First-principles data

[DFT-r2SCAN] NaEuP3O9 (P-1): theoretical energy band gap = 0.75 eV
[DFT-HSE06] Sr3Ti2O5F4 (I4/mmm): theoretical energy band gap = 3.09 eV [experimental value: band gap 3.51 eV (powder, 295 K, diffuse reflectance)]
[DFT-HSE06] TlTi2Br6 (C2/m): theoretical energy band gap = 0.78 eV
[DFT-HSE06] RbPSeS2 (Immm): theoretical energy band gap = 2.30 eV
[DFT-HSE06] NaLi2US4 (I-4m2): theoretical energy band gap = 2.26 eV
[DFT (LDA)] strontium orthovanadate (R-3m): theoretical energy band gap = 3.66 eV [experimental value: band gap 3.75 eV (powder, UV-vis diffuse reflectance)]
[SOGGA11-X] Ba3STe2 (P-3m1): theoretical energy band gap = 3.87 eV
[DFT-PBEsol] Co2Cu2Ni (P1): theoretical energy band gap = 0.00 eV
[DFT-HSE06] barium amide (I4_1/amd): theoretical energy band gap = 3.46 eV
[rVV10] Ba3Gd2P4S16 (Pbcn): theoretical energy band gap = 1.33 eV
[LAK] In2Al4AsPSb4 (Cm): theoretical energy band gap = 0.29 eV
[DFT-HSE06] ScAuS2 (R-3m): theoretical energy band gap = 2.22 eV
[DFT-HSE06] BeCdZnSe3 (Imm2), uniaxial [010] strain of -3.6%: theoretical energy band gap = 2.25 eV
[DFT-r2SCAN] Y4Rh2Cu (R-3m): theoretical energy band gap = 0.00 eV
[DFT-HSE06] SrSnF6 (R-3): theoretical energy band gap = 8.10 eV
[DFT-HSE06] Au5Cu (Amm2): theoretical energy band gap = 0.00 eV
[DD-r2SCANH with spin-orbit coupling] Tl2BaO2 (R-3m): theoretical energy band gap = 2.67 eV
[DFT-PBEsol] WRh5 (P-62m), (10-10) surface plane, film 4.1 angstroms in thickness: theoretical energy band gap = 0.00 eV
[HSEsol] Bi2SbGaTe6 (Pm), 2D form, thickness 1 layer: theoretical energy band gap = 0.53 eV
[DFT-r2SCAN] Cu5AgAu2 (Pbam): theoretical energy band gap = 0.00 eV
[DFT-HSE06] ordered Hg0.5Cd0.5Te0.5S0.5 (Pna2_1): theoretical energy band gap = 1.07 eV
[DFT-HSE06] antimony(V) oxide (C2/c): theoretical energy band gap = 2.44 eV [experimental value: Sb2O5 (phase not stated): band gap 3.0 eV (anodic passive film on the metal)]
[DFT-HSE06] Ca2ScAlSe5 (Cmc2_1): theoretical energy band gap = 2.34 eV
[DFT-HSE06] TiMoVO6 (P4_2nm), (100) surface plane, film 7.0 angstroms in thickness: theoretical energy band gap = 1.22 eV